Simulation summary

Compound	Space group	Theory	Remark	Result	lab value
hohmannite (Fe2O(SO4)2·8H2O)	P-1	HSE06	-	calculated direct band gap 4.12 eV	-
AgOsCl5	C2/c	r2SCAN+rVV10	-	calculated direct band gap 0.76 eV; calculated energy gap including spin-orbit interaction 0.71 eV	-
Bi2MgMnO6	R3	HSE06	-	calculated direct band gap 3.01 eV	-
SiO2 (silicon dioxide)	C2221	GW (G0W0@r2SCAN)	-	calculated direct band gap 9.58 eV; renormalisation factor Z at the valence-band maximum 0.82; quasiparticle weight at the conduction band minimum 0.89	SiO2 (P42/mnm): optical gap 8.75 eV (single crystal, 290 K, optical absorption threshold)
Mg2In2Se4S	P-3m1	HSE06	-	calculated direct band gap 1.62 eV	-
ordered CoSb2.25As0.75	R3	HSE06	-	calculated direct band gap 0.73 eV	-
KVTeO5	P21/c	HSE06	-	calculated direct band gap 4.54 eV; calculated energy gap including spin-orbit interaction 4.53 eV; calculated spin-orbit-corrected direct band-gap energy 4.53 eV	-
Rb3Ag(SeO4)2	P-3m1	HSE06	-	calculated direct band gap 4.36 eV; calculated energy gap including spin-orbit interaction 4.21 eV	-
CuGaO(AsO4)	Pnma	r2SCAN+U	-	calculated direct band gap 2.51 eV	-
CdAsO2F	P21/m	HSE06	-	calculated direct band gap 3.49 eV; calculated energy gap including spin-orbit interaction 3.43 eV	-
K2Pt(OH)6	P-3	HSE06	-	calculated direct band gap 4.55 eV; calculated energy gap including spin-orbit interaction 4.53 eV; calculated spin-orbit-corrected direct band-gap energy 4.53 eV	-
CaScVO4	Pnma	HSE06	-	calculated direct band gap 3.04 eV	-
Li2RhNpO6	P21/c	HSE06	-	calculated direct band gap 1.22 eV	-
Bi2Te2Se	R-3m	HSE06+D3	-	calculated direct band gap 0.39 eV; calculated energy gap including spin-orbit interaction 0.35 eV; crystal density 8.18 g cm⁻³; formation energy with respect to competing phases -12 meV per atom	band gap 0.29 eV (maximum of Bi2Te3-Bi2Se3 alloy series, near this composition), band gap 0.3 eV (kawazulite, rhombohedral tetradymite-type, single crystal, 295 K, infrared reflectance with Kramers-Kronig analysis), density 8.08 g/cm³ (kawazulite, calculated from X-ray cell)
Zn2TiON2	P21	r2SCAN	-	calculated direct band gap 3.13 eV	-
UI3Cl	C2/m	HSE06	-	calculated direct band gap 2.06 eV	-
Cs2KPd3F12	C2	HSE06	-	calculated direct band gap 2.39 eV	-
orthorhombic EuCoO3	-	r2SCAN+U	-	calculated direct band gap 0.46 eV	-
PbDyBi3Si3O13	P3	HSE06	4f levels left out	calculated direct band gap 5.00 eV	-
In2Ga3O6N	Pmma	HSE06	-	calculated direct band gap 2.83 eV; calculated energy gap including spin-orbit interaction 2.50 eV	-
Cu3TiTe3I	R3m	HSE06	-	calculated direct band gap 2.05 eV	-
AlO(OH)	Pmn21	HSE06	-	calculated direct band gap 7.86 eV; calculated energy gap including spin-orbit interaction 7.86 eV	-
PbCdNiO4	Imma	HSE06	-	calculated direct band gap 1.23 eV; calculated energy gap including spin-orbit interaction 1.24 eV	-
Ni2CrO5	I41/amd	HSE06	-	calculated direct band gap 1.67 eV; crystal density 4.46 g cm⁻³; formation energy with respect to competing phases 81 meV per atom	-